{"formula": "Al5P2Sb3", "sg": "Imm2", "xc": "DFT-PBEsol", "remark": "without LO-TO splitting", "top zone-centre optical mode [cm^-1]": 418}
{"formula": "Mg1 S4 Zn3", "sg": "P4̄3m, #215", "case": "temperature: 300", "xc": "Boltzmann equation in PET-MAD, on a structure that the potential relaxed and DFT didn't", "MLIP-BTE fraction of phonon thermal conductivity arising from intermode tunneling at 300 K [%]": 1.62, "fractional four-phonon scattering rate Γ4/Γ_tot of heat-carrying phonons at 300 K from the Boltzmann transport equation (BTE) using an ML interatomic potential [%]": 12.6, "Λ at κ_cum/κL = 0.5 (MLP-based phonon BTE, 300 K) [nm]": 299.5, "lattice thermal conductivity κa at 300 K (Boltzmann transport, ML potential) [W/m·K]": 21.40, "phononic thermal conductivity κph parallel to the crystallographic b axis at 300 K from the BTE with a machine learning potential (MLP) [W/m·K]": 21.40, "c-axis lattice thermal conductivity at 300 K from the Boltzmann transport equation with a machine-learned potential [W/m·K]": 21.40}
{"formula": "Ba1 O5 Si1 Ti1", "sg": "C2/c, #15", "xc": "DFT (r2SCAN)", "mean Bader atomic volume of barium [Å3]": 22.2, "mean Bader atomic volume of titanium [Å3]": 7.1, "mean Bader atomic volume of silicon [Å3]": 2.9, "mean Bader atomic volume of oxygen [Å3]": 14.4}
{"formula": "C1 N4 Si2", "sg": "Aea2, #41", "case": "Ta substituting for C (TaC), in equilibrium with the host's decomposition products", "xc": "r2SCAN with HSE06 band edges", "remark": "further charges may be stable", "defect formation energy at the valence band maximum (q = +1) [eV]": 1.74, "defect formation energy at the valence band maximum (q = 0) [eV]": 4.90, "defect formation energy at the valence band maximum (q = -1) [eV]": 8.38, "defect formation energy at the valence band maximum (q = -2) [eV]": 12.72, "defect formation energy at the valence band maximum (q = -3) [eV]": 17.01}
{"formula": "Ir1 Sb1 Te1", "sg": "P2₁3, #198", "xc": "DFT (r2SCAN)", "conduction-band Fröhlich electron–phonon coupling constant": 0.319, "electron polaron binding energy Ep [meV]": 7.7, "effective mass of the electron polaron [m_0]": 1.1, "Fröhlich polaron coupling constant for holes": 0.177, "binding energy E_pol of a hole polaron [meV]": 4.3, "polaron-renormalized hole effective mass [m_0]": 0.30}
{"formula": "Br8 Ge1 Sn2 Sr1", "sg": "P2/m, #10", "xc": "r2SCAN+rVV10", "main component Vzz of the EFG tensor at Ge [×10²¹ V/m²]": -0.80, "Ge-site field-gradient asymmetry parameter": 0.24, "unsigned quadrupole coupling constant (QCC) of Ge [MHz]": 3.78, "max. NQR freq. (Ge) [MHz]": 0.627}
{"formula": "In4 Mg2 S5 Se3", "sg": "P3m1, #156", "xc": "r2SCAN+rVV10", "crystallographic density Dx [g/cc]": 4.34, "ΔE vs. competing phases [meV/atom]": 63, "cohesive energy Ec [eV atom⁻¹]": 3.64}
{"formula": "Mg3(AsO4)2·8H2O", "sg": "C2/m", "xc": "r2SCAN+rVV10 shifted to the HSE06 gap", "index of refraction at 17° to the a-axis for a wavelength of 589 nm": 1.59, "refractive index along the b axis at 589 nm": 1.61, "refractive index (589 nm, 32° from c)": 1.62, "expt.": "refractive index = 1.571 (hoernesite, monoclinic, at 589 nm)"}
{"formula": "KMnNpO6", "sg": "P312", "xc": "r2SCAN+U", "unsigned quadrupole coupling constant (QCC) of Mn [MHz]": 2.53, "max. NQR freq. (Mn) [MHz]": 0.759, "main component Vzz of the EFG tensor at O [×10²¹ V/m²]": 5.41, "O-site field-gradient asymmetry parameter": 0.86, "unsigned quadrupole coupling constant (QCC) of O [MHz]": 3.35, "max. NQR freq. (O) [MHz]": 0.907}
{"formula": "P4 Pr3 Rb3 S16", "sg": "P1̄, #2", "xc": "hybrid DFT (HSE06)", "remark": "4f levels left out", "computed Eg^dir [eV]": 3.29}
{"formula": "La4MnZn", "sg": "C2/m", "xc": "DFT (r2SCAN)", "Zn 3d electron count per atom (filled states)": 9.9, "occupied Zn 3d band centre relative to EF [eV]": -7.12}
{"formula": "K2SiP2", "sg": "Ibam", "case": "at 300 K", "xc": "r2SCAN+rVV10", "lattice contribution to the thermal conductivity [W/m·K]": 2.7, "phonon thermal conductivity of the isotopically pure crystal [W/m·K]": 2.7, "κL at 100 nm grain size [W/m·K]": 2.1, "lattice thermal diffusivity [mm²/s]": 1.9, "ρc_v [MJ/(m³ K)]": 1.39, "heat-capacity-weighted relative anharmonic linewidth (% of phonon frequency)": 2.2}
{"formula": "braunite (Mn₇SiO₁₂)", "xc": "r2SCAN + spin-orbit coupling", "MAE/V [MJ/m³]": -0.34, "MAE [meV per magnetic atom]": -0.064, "magnetization due to electron spin [T]": 1.61}
{"formula": "Ca1 Rh1 Zn2", "sg": "R3m, #160", "xc": "WC", "DOS within ~0.2 eV of EF [states/eV per atom]": 0.502, "average Fermi velocity [10⁵ m/s]": 4.624}
{"formula": "Sc3CoNi2", "sg": "Cmmm", "xc": "DFT (r2SCAN)", "electronic density of states at the Fermi level N(EF) [per eV per atom]": 0.50}
{"formula": "Mo(110) deposited on rhombohedral oxyfluoride-structured YOF(0001)", "xc": "r2SCAN+rVV10", "remark": "this method failed a lab check: a work of adhesion's change between two substrates", "W_sep [J m-2]": 0.620, "min(W_sep, 2γ_metal) [J m-2]": 0.617, "contact angle [deg]": 145}
{"formula": "As2 La4 N2 Se1", "sg": "C2/m, #12", "xc": "r2SCAN+rVV10", "modulus of rigidity [GPa]": 28.0, "tensile modulus [GPa]": 69.8, "Poisson ratio": 0.24, "crystallographic density Dx [g/cc]": 5.48, "bulk modulus of elasticity [GPa]": 41.9, "universal elastic anisotropy index": 0.90}
{"formula": "Ac2 Mn1 O6 Sc1", "sg": "P4/mmm, #123", "xc": "r2SCAN+U", "Mn 3d electron count per atom (filled states)": 4.9, "occupied Mn 3d band centre relative to EF [eV]": -4.90, "Sc 3d electron count per atom (filled states)": 1.2, "occupied Sc 3d band centre relative to EF [eV]": -5.12, "Ac 6d electron count per atom (filled states)": 1.0, "occupied Ac 6d band centre relative to EF [eV]": -4.98}
{"formula": "barium stannate (BaSnO₃)", "sg": "R3̄, #148", "xc": "DFT (r2SCAN)", "O 2p electron count per atom (filled states)": 5.2, "band center ε_2p − E_VBM of occupied O states [eV]": -1.48}
{"formula": "V2FeNi9", "sg": "P4/mmm", "xc": "r2SCAN + spin-orbit coupling", "μ_orb of V (spins ∥ c) [μ_B]": -0.012, "μ_orb of V (spins ∥ a) [μ_B]": -0.002}
{"formula": "Ac2 K3 Se6 Y1", "sg": "C2/m, #12", "xc": "r2SCAN+rVV10", "K 3p electron count per atom (filled states)": 6.0, "band center ε_3p − E_VBM of occupied K states [eV]": -12.82, "Y 4d electron count per atom (filled states)": 1.7, "Ac 6d electron count per atom (filled states)": 1.8, "Ac 5f electron count per atom (filled states)": 0.5, "band center ε_5f − E_VBM of occupied Ac states [eV]": -1.79}
{"formula": "La2 N5 Ti1 V1", "sg": "Cmc2₁, #36", "xc": "DFT (r2SCAN)", "unsigned quadrupole coupling constant (QCC) of V [MHz]": 5.38, "max. NQR freq. (V) [MHz]": 1.07}
{"formula": "Fe2 Mn1 V3", "sg": "Cmmm, #65", "xc": "DFT (r2SCAN)", "net magnetization [T]": 0.27, "spin polarization P at the Fermi energy [%]": 51}
{"formula": "Au1 Pt2 Zn3", "sg": "P4/mmm, #123", "case": "external pressure of 4.5 GPa", "xc": "DFT (r2SCAN)", "volume change [%]": -2.496}
{"formula": "Al2 As1 P1", "sg": "P4̄m2, #115", "case": "As antisite on the Al site (AsAl)", "xc": "hybrid DFT (HSE06)", "(2+/+) charge transition level above the VBM [eV]": 0.76, "(2+/+) charge transition level below the CBM [eV]": 1.16, "(+/0) charge transition level above the VBM [eV]": 1.21, "(+/0) charge transition level below the CBM [eV]": 0.71}
{"formula": "Ag3 Cl2 F6 P1", "sg": "C2/m, #12", "xc": "DFT (r2SCAN)", "modulus of rigidity [GPa]": 6.1, "tensile modulus [GPa]": 16.6, "Poisson ratio": 0.37, "crystallographic density Dx [g/cc]": 4.52, "bulk modulus of elasticity [GPa]": 18.2, "universal elastic anisotropy index": 4.2}
{"formula": "Ba1 Bi1 F1 Sr1", "sg": "P4/nmm, #129", "xc": "PET-MAD-S 1.6 (machine-learned potential)", "C44 [GPa]": 12.21, "Poisson's ratio (Hill)": 0.296, "polycrystalline longitudinal elastic wave velocity vl [km s⁻¹]": 2.849, "isotropic aggregate VS [km s⁻¹]": 1.535, "Debye temperature from elastic constants [K]": 159.3}
{"formula": "CO2", "sg": "Pa-3", "xc": "MACE-MPA-0+D3(BJ) (machine-learned potential)", "V/N [Å^3/atom]": 17.3, "expt.": "volume = 14.82 Å³/atom (150 K, diffraction)"}
{"formula": "C₁₈H₁₂F₄", "sg": "P1̄, #2", "xc": "rVV10", "remark": "doubtful: the cell isn't fully relaxed", "average electron effective mass [m_0]": 1.82}
{"formula": "Ag3 Hf1 Na1 Te4", "sg": "P4̄3m, #215", "xc": "MS2", "remark": "doubtful: it includes the strain energy of another functional's geometry", "ΔEf [eV atom⁻¹]": -0.46}
{"formula": "wurtz-stannite Cu₂HgSiSe₄", "xc": "DFT (r2SCAN)", "vibrational free energy at 50 K [meV/atom]": 28, "vibrational free energy at 100 K [meV/atom]": 22, "vibrational free energy at 200 K [meV/atom]": -2, "vibrational free energy at 298 K [meV/atom]": -37, "vibrational free energy at 600 K [meV/atom]": -186, "vibrational free energy at 1000 K [meV/atom]": -443}
{"formula": "Fr2 Mg3 S4", "sg": "Ibam, #72", "xc": "r2SCAN+rVV10", "closest Mg–S contact distance [angstrom]": 2.43, "closest Fr–S contact distance [angstrom]": 3.64}